Computed values

optPBE-vdW gives the (0001) facet of rhombohedral Co3Sn4 (R-3m, #166) (8.8 Å thick layer) a calculated band gap of 0.00 eV.
DFT-r2SCAN gives tetragonal ordered Sr2Ga0.5Al0.5 (P4/mmm, #123) a calculated band gap of 0.00 eV.
DFT-HSE06 predicts that orthorhombic TiAu4 (Pnma, #62) ((001) biaxial strain, ε = +1.5%) has a calculated band gap of 0.00 eV.
When CuGaSe2 (chalcopyrite, I-42d) is measured, the band gap is 1.7 eV (direct). HSEsol predicts that trigonal CuGaSe2 (P3m1, #156) has a calculated band gap of 0.00 eV.
HISS predicts that the (100) surface of Fe8Co2Si (C2/m) (20.6 Å film) has a calculated band gap of 0.00 eV.
DFT-PBEsol predicts that Pt3Ni2CuAl6 (Cmmm) (-1.5% biaxial strain in the (001) plane) has a calculated band gap of 0.00 eV.
DFT-HSE06 gives tetragonal SrRh2F11 (I4/mcm, #140) a calculated band gap of 0.52 eV.
DFT-HSE06 predicts that orthorhombic Ba5Ru3O12 (Pnma, #62) has a calculated band gap of 1.83 eV.
DFT-HSE06 gives rhombohedral Sc6WO12 (R-3, #148) (uniaxial strain ∥ [1-100]: +1%) a calculated band gap of 4.72 eV.
DFT-PBEsol gives orthorhombic Ga3P2As (Immm, #71) (in the In3P2As lattice) a calculated band gap of 0.00 eV.
DFT-r2SCAN predicts that tetragonal Ga4NPAs2 (P-4m2, #115) has a calculated band gap of 0.37 eV.
DFT-HSE06 gives cubic Ni5PdSe8 (F-43m, #216) a calculated band gap of 0.00 eV.
OFR2 gives monoclinic PtTlSe (C2/m, #12) a calculated band gap of 0.00 eV.
r2SCAN+U predicts that tetragonal HfGeMoO6 (P42nm, #102) has a calculated band gap of 1.52 eV.
Measurements on CuGaO2 (R-3m) find a band gap of 2.55 eV (powder, optical absorption). HISS+SOC predicts that delafossite CuGaO2 (R-3m, #166) has a calculated band gap of 3.38 eV.
HISS+SOC predicts that tetragonal Cs2NbCl4I2 (I4/mmm, #139) has a calculated band gap of 0.00 eV.